{"compound": "Be(BH4)2", "space_group": "C2/c", "method": "r2SCAN+rVV10", "EFG tensor eigenvalue Vzz for Be [×10²¹ V/m²]": -0.25, "EFG asymmetry (Be)": 0.50, "Be NQCC (absolute value) [MHz]": 0.316, "Be NQR frequency ν_NQR (highest line) [MHz]": 0.165, "EFG tensor eigenvalue Vzz for B [×10²¹ V/m²]": -1.00, "EFG asymmetry (B)": 0.78}
{"compound": "ScP2S6", "space_group": "No. 146", "method": "r2SCAN+rVV10", "ε′(633 nm)": 5.0, "ε″(633 nm)": 0.71}
{"compound": "orthorhombic CaSiN2", "system": "interstitial H atom", "method": "HSE", "(+/-) thermodynamic transition level above the valence band edge [eV]": 2.82, "(+/-) thermodynamic transition level below the conduction band edge [eV]": 1.93}
{"compound": "Fe-Ni compound Fe2Ni7", "space_group": "No. 189", "method": "r²SCAN", "average Bader volume of Fe [Å³]": 10.3, "average Bader volume of Ni [Å³]": 11.0}
{"compound": "Hf2ON2", "space_group": "No. 139", "system": "S replacing N", "method": "r2SCAN with HSE06 band edges", "Franck–Condon shift for hole capture at charge 0 [eV]": 1.13, "emission FWHM at 300 K for hole capture in charge state 0 [eV]": 0.61}
{"compound": "barium lead telluride Ba3PbTe4", "space_group": "No. 47", "method": "r2SCAN+rVV10", "G-modulus [GPa]": 19, "modulus of elasticity [GPa]": 48}
{"compound": "platinum rhodium selenide PtRhSe4", "space_group": "No. 12", "method": "r2SCAN+rVV10", "Fermi-level DOS including spin-orbit effects [per eV per atom]": 0.24}
{"compound": "Pb5(PO4)3F", "space_group": "No. 176", "method": "r²SCAN", "energy offset between the first and second valence bands [eV]": 0.00}
{"compound": "Sr4P2O (001) on top of GeS (001)", "method": "r2SCAN+rVV10", "separation work [J/m2]": 1.01, "minimum atom–atom distance between film and substrate [Å]": 2.28, "interfacial dipole shift [eV]": -1.21}
{"compound": "Ti-Nb-Sn compound Ti3NbSn2", "space_group": "No. 164", "method": "r²SCAN", "EFG tensor eigenvalue Vzz for Nb [×10²¹ V/m²]": 0.36, "EFG asymmetry (Nb)": 0.00, "Nb NQCC (absolute value) [MHz]": 2.76, "Nb NQR frequency ν_NQR (highest line) [MHz]": 0.460, "EFG tensor eigenvalue Vzz for Sn [×10²¹ V/m²]": 3.79, "EFG asymmetry (Sn)": 0.00}
{"compound": "Pd-Pt-In compound PdPt2In2", "space_group": "No. 15", "method": "r²SCAN", "EFG tensor eigenvalue Vzz for Pd [×10²¹ V/m²]": 6.33, "EFG asymmetry (Pd)": 0.19, "Pd NQCC (absolute value) [MHz]": 101, "Pd NQR frequency ν_NQR (highest line) [MHz]": 30.1, "EFG tensor eigenvalue Vzz for In [×10²¹ V/m²]": 4.83, "EFG asymmetry (In)": 0.90}
{"compound": "SrPt5Ge2", "space_group": "Immm", "method": "r²SCAN", "average QTAIM charge of Sr [e]": 1.44, "average QTAIM charge of Pt [e]": -0.53, "average QTAIM charge of Ge [e]": 0.60}
{"compound": "I-42d SiO2(110) on P21/m ZrS3(001)", "method": "r2SCAN+rVV10", "minimum atom–atom distance between film and substrate [Å]": 2.24}
{"compound": "silver fluoride AgF", "space_group": "No. 63", "method": "HSE", "calculated VBM–CBM gap [eV]": 1.51, "lab value": "AgF (Fm-3m): band gap 2.8 eV"}
{"compound": "Sc-In-Sn compound Sc12In3Sn", "space_group": "No. 123", "method": "r²SCAN", "average Bader volume of Sc [Å³]": 16.9, "average Bader volume of In [Å³]": 40.3, "average Bader volume of Sn [Å³]": 41.0}
{"compound": "chalcopyrite CdSiAs2", "system": "temp. 600 K", "method": "r²SCAN", "phononic part of the thermal conductivity for heat flow along the crystallographic a axis [W m-1 K-1]": 3.5, "phonon thermal conductivity along b [W m-1 K-1]": 3.5, "lattice thermal conductivity along the c axis [W m-1 K-1]": 3.1}
{"compound": "Ru-Cu-Al compound RuCuAl2", "space_group": "No. 225", "method": "LDA (VWN)", "mean density of states in a window of roughly ±0.2 eV centred on EF [states/eV per atom]": 0.398, "mean magnitude of the group velocity on the Fermi surface [10⁵ m/s]": 6.926}
{"compound": "rubidium plutonium oxide RbPu2O7", "space_group": "No. 74", "method": "HSE", "calculated VBM–CBM gap [eV]": 2.20}
{"compound": "CuSe2Cl", "space_group": "No. 14", "system": "two-dimensional (2D) nanosheet, 2-layer stack", "method": "PET-OMat-S+D3(BJ) (machine-learned potential)", "cleavage energy Ecl [J/m2]": 0.38}
{"compound": "Hf-Cu-Ga compound HfCuGa2", "space_group": "No. 63", "system": "4 GPa", "method": "r²SCAN", "unit cell dimension a [Å]": 3.947, "length of lattice vector b [Å]": 9.774, "unit-cell edge length c [Å]": 6.301, "crystal density [g/cc]": 10.42, "mean nearest-neighbour (NN) spacing [Å]": 2.559, "minimum first-shell coordination distance d_min of Ga [Å]": 2.484}
{"compound": "calcium neptunium sulfide Ca2NpS4", "space_group": "No. 55", "method": "r²SCAN", "EFG tensor eigenvalue Vzz for Ca [×10²¹ V/m²]": 1.70, "EFG asymmetry (Ca)": 0.60, "Ca NQCC (absolute value) [MHz]": 1.68, "Ca NQR frequency ν_NQR (highest line) [MHz]": 0.346}
{"compound": "strontium nickel phosphide SrNi2P2", "space_group": "No. 139", "method": "r²SCAN", "electron-phonon coupling parameter λep": 0.60, "Σλ_ν/λ for the three lowest phonon branches (ν = 1–3) [%]": 35, "superconducting transition temperature [K]": 2.7, "anisotropic Tc [K]": 3.0, "McMillan Tc [K]": 3.1, "critical temperature Tc estimated with the Allen–Dynes equation [K]": 3.2, "lab value": "SrNi2P2 (Immm): superconducting temperature 1.4 K"}
{"compound": "BiVO2(SeO3)2", "space_group": "No. 14", "system": "r2SCAN-optimized structure", "method": "r2SCAN0", "calculated VBM–CBM gap [eV]": 4.36}
{"compound": "La2MnAuN", "space_group": "P4/mmm", "method": "r²SCAN", "Mn-site μ_spin magnitude (incl. SOC) [μB]": 2.98}